In the laboratory, YFe8V4 (ThMn12 type, I4/mmm, Z = 2) shows a unit cell volume of 348.9 Å³. In the laboratory, H6C5S4N6 (P-1, 42 atoms per cell, 298 K, diffraction) shows a unit cell volume of 519.5 Å³. In the laboratory, Sr2CuO2Cl2 (K2NiF4-type body-centred tetragonal, I4/mmm, Z = 2, 300 K, neutron diffraction) shows a unit cell volume of 246.3 Å³. In the laboratory, LiLa4CuO8 (Cmmm, 28 atoms per cell, diffraction) shows a unit cell volume of 362.7 Å³.